Simulation summary

ErBO₃ (P1̄) / r2SCAN+rVV10 (remark: 4f moments left out) / magnetization M: 0.00 μB per atom
Fe-Co-Al compound Fe₂Co₇Al₆ (R3̄m) / r²SCAN / magnetization M: 0.69 μB per atom
SrBeSi (strontium beryllium silicide) (P6₃/mmc) / r²SCAN / magnetization M: 0.00 μB per atom
CaLa₂VO₆ (calcium lanthanum vanadium oxide) (R3̄) / r²SCAN / magnetization M: 0.10 μB per atom
Co-Rh-Pt compound Co₃RhPt₁₂ (P4/mmm) / r²SCAN / magnetization M: 0.71 μB per atom
K₂TaNiAs₂ (potassium tantalum nickel arsenide) (P4̄m2) / r2SCAN+rVV10 / magnetization M: 0.00 μB per atom
Ce-Ni-Ga compound Ce₂NiGa₁₂ (P4/nbm) / r²SCAN / magnetization M: 0.00 μB per atom
Sc-Zr-Pb compound ScZrPb (P4/nmm) / r²SCAN / magnetization M: 0.00 μB per atom
InGaTe (indium gallium telluride) (Imma) / r²SCAN / magnetization M: 0.00 μB per atom
RbPu₂S₆ (rubidium plutonium sulfide) (Immm) / r2SCAN+rVV10 / magnetization M: 1.00 μB per atom
MnFeTe4 (C2/m) / r2SCAN+rVV10 / magnetization M: 0.55 μB per atom
MoWPt4Co2 (Amm2), 1 + 1 superlattice / r²SCAN / magnetization M: 0.42 μB per atom
InTh₅Te₄ (indium thorium telluride) (Pmma) / optB88-vdW / magnetization M: 0.00 μB per atom
Fe3Ni2 (Pmna) / r²SCAN / magnetization M: 1.96 μB per atom; vs experimental value: Fe0.6Ni0.4 (alloy, Fm-3m): saturation moment per atom = 1.8 μB (experimental value quoted from Swartzendruber et al.)
Y2HfGe2 (P4/mbm) / r²SCAN / magnetization M: 0.05 μB per atom
VB (vanadium boride) (R3̄m) / r²SCAN / magnetization M: 0.00 μB per atom
Rb₂NaNiF₆ (rubidium sodium nickel fluoride) (I4/mmm) / r2SCAN+U / magnetization M: 0.10 μB per atom
Ta-Mn-Pt-Rh compound TaMnPtRh (I4̄m2) / TM / magnetization M: 0.00 μB per atom
Cs₂Mg₃MoF₁₂ (cesium magnesium molybdenum fluoride) (C2/m) / r2SCAN+U / magnetization M: 0.11 μB per atom
La₂MnPd₃As₄ (lanthanum manganese palladium arsenide) (P4̄m2) / r²SCAN / magnetization M: 0.00 μB per atom
Mn-Fe compound Mn₂Fe (P6̄2m) / r²SCAN / magnetization M: 3.37 μB per atom
Na2TcI6 (R-3) / r2SCAN+rVV10 / magnetization M: 0.00 μB per atom
La-Co-Zn compound LaCo₂Zn₂ (C2/m) / r²SCAN / magnetization M: 0.00 μB per atom
Mg₇MnV₂O₁₀ (magnesium manganese vanadium oxide) (C2/m) / r2SCAN+U / magnetization M: 0.00 μB per atom
WInZnNaN₄ (Pc) / HSE / magnetization M: 0.00 μB per atom
In₂SrAsP (Pnma) / r2SCAN+rVV10 / magnetization M: 0.00 μB per atom
Sc2SiS (R-3m) / r2SCAN+rVV10 / magnetization M: 0.00 μB per atom
Sr₃InP₃ (strontium indium phosphide) (Pnma) / HSE / magnetization M: 0.00 μB per atom
Ba₄Zr₃O₁₀ (barium zirconium oxide) (I4/mmm) / r²SCAN / magnetization M: 0.00 μB per atom
Co-Pt-Zn compound CoPtZn₆ (Fmmm) / r²SCAN / magnetization M: 0.00 μB per atom
La₂CuFeO₆ (lanthanum copper iron oxide) (R3̄) / r2SCAN+U / magnetization M: 0.30 μB per atom
Ta-Mn-Ir compound TaMnIr₂ (Pmmm), ε_biax = +1.5% in the (001) plane / GGA-PBEsol (remark: not the ground state) / magnetization M: 0.00 μB per atom